DFT results

Formula  Space group  Case  measured  Method  Remark  Result
InTaS3I  P21  -  -  r2SCAN+rVV10  -  formation energy from the elements -0.9 eV/atom
CrVO4-type AlO4P  -  -  -  DFT-r2SCAN  -  R(58.4 nm) from TDDFT 17.8 %; R(30.4 nm) from TDDFT 1.22 %; inverse absorption coefficient α⁻¹ at 58.4 nm from time-dependent density functional theory 5.3 nm; inverse absorption coefficient α⁻¹ at 30.4 nm from time-dependent density functional theory 19.6 nm
EuNbO4  I41/amd  -  -  DFT-r2SCAN  the magnetic order is undecided  magnetic moment 1.0 Bohr magnetons per atom
cubic Cu2InNi  #216  lattice fixed to that of NiCu2Al  -  DFT-PBEsol  -  mean nearest-neighbor separation 2.469 Å; mean distance between the indium site and the 8 closest atoms 2.469 Å
tetragonal Bi2O2Se  #139  -  -  r2SCAN+D4  -  mass per unit volume 9.55 g/cm³; ΔE vs. competing phases -61 meV per atom
GaAl2P2As  I-4m2  -  -  DFT-PBEsol  -  lowest q = 0 optical phonon frequency ν_opt (minus sign if imaginary) 90.62 cm-1; directionally averaged lattice thermal conductivity κL at room temperature 37.40 W/(m K); lattice contribution to the thermal conductivity normal to the c axis at room temperature 42.08 W/(m K); average lattice thermal conductivity of the isotopically pure crystal at room temperature 38.14 W/(m K)
AuGaO2  P63/mmc  -  -  PET-OMAD-S (machine-learned potential)  without LO-TO splitting  maximum zone-center phonon frequency (no LO-TO splitting) 683 cm-1
cubic Cl3La  #225  -  -  DFT (LDA)  -  cell volume per atom 21 A^3/atom
tetragonal Cu2Pd  #139  -  -  DFT-PBEsol  -  magnetic moment 0.0 Bohr magnetons per atom
trigonal B8F2Nb5  #164  -  -  DFT-r2SCAN  -  magnetic moment 0.0 Bohr magnetons per atom
orthorhombic CaCuIn2  #63  -  -  r2SCAN+rVV10  -  width of the energy window where the principal components of Re ε differ in sign 0.00 eV; chroma C* 3; CIE L* 81; a* -3; yellowness (b*) 0.00; lowest principal plasma energy 4.20 eV
orthorhombic NaO6Ti2V  #38  -  -  DFT-r2SCAN  the magnetic order is undecided  maximum local magnetic moment 1.40 μB; Js 0.19 T; lowest energy among non-FM spin configurations, referenced to FM 0.0 meV per magnetic atom
triclinic B6O23Si7  #1  -  -  DFT-r2SCAN  -  mass per unit volume 1.77 g/cm³; ΔE vs. competing phases 32 meV per atom; cohesive energy 6.54 eV/atom
SiC: 4H-SiC with 2 Al, 1 C and 1 N added, and 2 Si removed, in charge state −2, structure 7b8a3b  -  -  -  Ours   (PBEsol)  -  energy referenced to the starting point -2.12 eV
orthorhombic B3Na3O9Sm2  #46  -  -  DFT-PBEsol  -  maximum longitudinal piezoelectric constant e33 1.38 C m⁻²; highest longitudinal piezoelectric charge constant 21.1 pC/N; g33,max 96.5 mV m/N; largest shear component of the piezoelectric tensor dij 52.6 pC/N; hydrostatic piezoelectric coefficient dh 2.2 pC/N; max. k_t² 6.7 %
HfPtSn  F-43m  -  -  DFT-r2SCAN  without LO-TO splitting  maximum zone-center phonon frequency (no LO-TO splitting) 171 cm-1
trigonal SSeZn2  #156  -  -  PBE+D3  -  directionally averaged hole effective mass (harmonic mean) 0.326 m_0
Na2MnCl4  Pbam  -  volume = 22.66 Å³/atom (diffraction)  r2SCAN+rVV10  -  cell volume per atom 22 A^3/atom
orthorhombic Co5MoW2  #65  -  -  MACE-MPA-0 (machine-learned potential)  -  compression modulus 240 GPa
tetragonal Al4In  #139  -  -  DFT-PBE  -  a 2.968 Å; cell length c 21.21 Å
orthorhombic Ni3Rb2Te4  #69  -  -  DFT-r2SCAN  -  cell volume per atom 30 A^3/atom
2H-Te2W  #194  freestanding sheet, layer count 1  -  rev-vdW-DF2  -  energy of cleavage 0.4 J/m2
hexagonal AgInN2Sr6  #187  -  -  r2SCAN, from the Fermi surface  -  average unscreened plasma frequency 0.92 eV
orthorhombic Pb2TlYb2  #65  -  -  DFT-r2SCAN  -  mass per unit volume 11.40 g/cm³; ΔE vs. competing phases 2 meV per atom; cohesive energy 2.87 eV/atom; electronic DOS g(EF) 0.64 per eV per atom
tetragonal BLi2MnN4  #82  -  -  DFT-PBE  -  mass per unit volume 2.98 g/cm³; ΔE vs. competing phases 266 meV per atom; cohesive energy 4.67 eV/atom
monoclinic S2Sb2Te  #14  -  -  r2SCAN+rVV10  -  mass per unit volume 5.05 g/cm³; ΔE vs. competing phases 24 meV per atom; cohesive energy 3.08 eV/atom
BaIr2Al9  P6/mmm  -  -  DFT-r2SCAN  -  formation energy from the elements -0.6 eV/atom
tetragonal Ag2AlBSe4  #82  -  -  r2SCAN+rVV10  -  magnetic moment 0.0 Bohr magnetons per atom
AgS  R3m  -  -  DFT-r2SCAN  -  formation energy from the elements 0.0 eV/atom
hexagonal BiCl6Sc  #174  -  -  DFT-HSE06  -  computed direct band gap 3.94 eV
monoclinic Br2Ge2I5La6  #12  -  -  r2SCAN+rVV10  -  signed spin polarisation of the current (majority +, minority −) 0.0 %; rms Fermi velocity 3.54 10⁵ m/s; lowest Drude plasma frequency in any crystal direction 0.61 eV; ρ × λ 62.5 10⁻¹⁶ Ω m²; ρλ along the best axis 24.2 10⁻¹⁶ Ω m²; resistivity–mean free path product along the least favorable axis 361.4 10⁻¹⁶ Ω m²
magnesite (CMgO3)  #167  biaxially strained by +1% in the (0001) plane  unstrained CMgO3 (R-3c): thermal conductivity = 7.32 W/(m K) (polycrystal, 99% dense, 308 K, steady state); unstrained CMgO3 (magnesite, R-3c): thermal conductivity = 5.83 W/(m K) (polycrystal, 298 K), thermal conductivity = 5.83 W/(m K)  DFT-PBEsol  -  lowest q = 0 optical phonon frequency ν_opt (minus sign if imaginary) 212.0 cm-1; directionally averaged lattice thermal conductivity κL at room temperature 15.03 W/(m K); lattice contribution to the thermal conductivity normal to the c axis at room temperature 15.24 W/(m K); lattice thermal conductivity parallel to c (300 K) 14.61 W/(m K); average lattice thermal conductivity of the isotopically pure crystal at room temperature 15.40 W/(m K)